Within r2SCANh, Bi2Mo2O9 (Pbcn) is found to have a calculated E_g^dir of 3.43 eV, a calculated fundamental gap including spin–orbit effects of 3.37 eV, a mass density of 7.08 g cm⁻³ and a signed distance to the hull of all other phases (positive above) of 8 meV/atom. Measurements on Bi2Mo2O9 (P21/c) find an optical gap of 2.7 eV (direct transition assumed, diffuse reflectance Tauc plot) and a band gap of 3.1 eV. Measurements on Bi2Mo2O9 (β, tetragonal, I-4m2) find a density of 6.39 g/cm³ (pycnometry). KBiZn4O7 (P63mc) was studied in HSE06, where its calculated E_g^dir equals 1.52 eV, its calculated fundamental gap including spin–orbit effects equals 1.55 eV and its calculated minimum vertical band gap in the presence of SOC equals 1.55 eV. Within HSE06, Mn2Nb3VO12 (Pc) is found to have a calculated E_g^dir of 2.21 eV. Within HSE06 with spin-orbit coupling, spinel zinc cobaltite (geometry: r2SCAN+U) is found to have a calculated E_g^dir of 4.02 eV. When ZnCo2O4 (Fd-3m) is measured, the optical gap is 2.26 eV (film, optical transmission). Fr3CmSb2O6 (P-3m1) was studied in r²SCAN, where its calculated E_g^dir equals 2.89 eV and its calculated fundamental gap including spin–orbit effects equals 2.48 eV. Within HSE06, C10H17NO (P-1) is found to have a calculated E_g^dir of 4.36 eV and a calculated fundamental gap including spin–orbit effects of 4.33 eV. Within HSE06, C7H13Cl2Mo2NO6 (P-1) is found to have a calculated E_g^dir of 3.35 eV and a calculated fundamental gap including spin–orbit effects of 3.33 eV. Within r2SCAN+U, NaPu4O12 (P-1) is found to have a calculated E_g^dir of 1.12 eV and a calculated fundamental gap including spin–orbit effects of 0.72 eV. Within HSE06+D3, Y2TeSe2 (Immm) is found to have a calculated E_g^dir of 2.45 eV, a calculated fundamental gap including spin–orbit effects of 1.76 eV, a mass density of 5.10 g cm⁻³ and a signed distance to the hull of all other phases (positive above) of 80 meV/atom. Within HSE06, NdS2 (P21/c) (remark: 4f levels left out) is found to have a calculated E_g^dir of 1.74 eV. RbNaRuO3 (C2/c) was studied in HSE06, where its calculated E_g^dir equals 2.36 eV and its calculated fundamental gap including spin–orbit effects equals 2.24 eV. Within HSE06, Cd17Br32 (R-3) is found to have a calculated E_g^dir of 0.37 eV. C13H16N2O6S (P1) was studied in HSE06, where its calculated E_g^dir equals 3.54 eV and its calculated fundamental gap including spin–orbit effects equals 3.52 eV. Within HSE06, Pb2ThZrO6 (P4bm) is found to have a calculated E_g^dir of 3.71 eV, a mass density of 8.17 g cm⁻³ and a signed distance to the hull of all other phases (positive above) of 57 meV/atom. KPrSnTeSe2 (P3m1) was studied in HSE06 (remark: 4f levels left out), where its calculated E_g^dir equals 2.14 eV and its calculated fundamental gap including spin–orbit effects equals 1.52 eV. Tl6BrCl5 (C2/m) was studied in r2SCAN+rVV10, where its calculated E_g^dir equals 2.45 eV and its calculated fundamental gap including spin–orbit effects equals 2.23 eV. Within HSE06, CeAsO3 (P21/c) is found to have a calculated E_g^dir of 3.67 eV. Within HSE06, Sr2YTaO6 (strontium yttrium tantalate) (P21/c) is found to have a calculated E_g^dir of 5.53 eV. When it is measured, the band gap is 4.7 eV (powder, diffuse reflectance). Within HSE06, skutterudite CeRu4P12 is found to have a calculated E_g^dir of 0.38 eV. In experiments on it, the band gap is 0.08 eV (filled skutterudite, NMR). Within r2SCAN+U, RbKMnF4 (I4mm) is found to have a calculated E_g^dir of 3.96 eV. Within HSE06, Sn3BrF5 (P21/c) is found to have a calculated E_g^dir of 3.97 eV, a calculated fundamental gap including spin–orbit effects of 3.91 eV and a calculated minimum vertical band gap in the presence of SOC of 3.93 eV. Within HSE06, CaZn4Te5 (I-4m2) is found to have a calculated E_g^dir of 2.17 eV. LaY15O24 (C2) was studied in HSE06, where its calculated E_g^dir equals 5.57 eV and its calculated fundamental gap including spin–orbit effects equals 5.51 eV. Within HSE06, CaSnSe2 (R-3m) is found to have a calculated E_g^dir of 1.45 eV, a mass density of 4.84 g cm⁻³ and a signed distance to the hull of all other phases (positive above) of 68 meV/atom.